At the r²SCAN level, SrPO3F (P21/c) (remark: without LO-TO splitting) shows an ω$_{max}$(Γ) of 1199 cm⁻¹. Measurements on it find a highest zone-centre phonon of 1192 cm⁻¹ (powder, ATR infrared spectroscopy). According to HSE06, tetragonal Hg1 Pd3 (I4/mmm) (on the lattice of Pd3In) has a lowest zone-centre optic mode frequency (negative when imaginary) of 120.0 cm⁻¹. According to r2SCAN+rVV10 shifted to the HSE06 gap, CaIn2Te4 (I4/m) has a theoretical absorption onset energy minus bandgap of 0.92 eV, a direct-transition absorption onset at α = 10 × 10⁴ cm⁻¹ of 2.69 eV, a 589 nm absorption coefficient due to k-conserving transitions of 0.00 per μm and an ideal PCE at 0.5 μm absorber thickness (direct transitions only) of 6.7 %. According to MACE-MPA-0 (machine-learned potential), tetragonal Ir6 Ru1 Ti1 (P4/mmm) has an elastic stiffness c44 of 221.2 GPa, a ν$_{VRH}$ of 0.270, a polycrystalline P-wave velocity of 5.742 km/s, a transverse sound velocity v$_{t}$ of the polycrystalline aggregate of 3.225 km/s and a Debye temperature from elastic constants of 438.9 K. According to r2SCAN+D3(BJ), orthorhombic perovskite YInO$_{3}$ (+1.6% biaxial strain in the (010) plane, other dimensions held) has a lowest zone-centre optic mode frequency (negative when imaginary) of -34.28 cm⁻¹, an average ε$_{∞}$ of 4.265 and a mean long-wavelength refractive index of 2.065. At the r²SCAN level, the (01-12) rhombohedral F48 Mg8 Pb1 Si7 surface (R-3) (remark: may be polar) shows a γ$_{surf}$ of 0.70 J/m^2. At the r²SCAN level, La3NiIr2Sn3 (P-62m) shows a formation enthalpy of -0.80 eV per atom. At the HSE06 level, the As-Li pair (As$_{N}$–Li$_{Ga}$) in Ga1 N1 (remark: As_N–Li_Ga can rearrange into a lower defect) shows a (+/0) thermodynamic transition level above the valence band edge of 1.12 eV, a donor ionization energy (+/0) of 2.08 eV, an acceptor ionization energy (0/-) of 1.33 eV, a (0/-) thermodynamic transition level below the conduction band edge of 1.87 eV, a (-/2-) thermodynamic transition level above the valence band edge of 2.15 eV and a (-/2-) thermodynamic transition level below the conduction band edge of 1.05 eV. At the rSCAN level, hexagonal Li1 Nb1 O2 (P6$_{3}$/mmc) (+3% uniaxial strain along [1-100], other dimensions held) shows a theoretical bandgap of 1.59 eV. According to HSE06, orthorhombic Ge4 H6 N2 S9 Zn1 (I2$_{1}$2$_{1}$2$_{1}$) has a magnetization M of 0.00 μB/atom. At the r²SCAN level, rhombohedral B2 Ca1 Ge1 O6 (R-3) (at 600 K) shows a frequency below which phonons contribute 50% of κ$_{L}$ in 100 nm grains of 116 cm⁻¹ and a frequency below which phonons contribute 90% of κ$_{L}$ in 100 nm grains of 286 cm⁻¹. According to HSE06+D3, chalcopyrite ZnGeSb$_{2}$ (I-42d) has a magnetization M of 0.00 μB/atom. According to r2SCAN+rVV10, a-Sc$_{0.37}$Hf$_{0.35}$Zr$_{0.28}$O$_{1.51}$N$_{0.21}$ (remark: a learned potential made the glass; this method failed its lab check; its conductivities tend to be low) has a κ$_{AF}$ at 600 K of 1.10 W/(m K). At the r2SCAN+rVV10 level, amorphous Al57Si36Mg7 oxide (remark: a learned potential made the glass) shows a specific mass of 2.80 g/cm³. According to r²SCAN, tetragonal Au1 Ba5 Pd2 (I4/mcm) has a N(E$_{F}$) with SOC of 0.63 per eV per atom. At the PBEsol level, Co2Ru2GeSi (P4mm) shows a formation enthalpy of -0.01 eV per atom.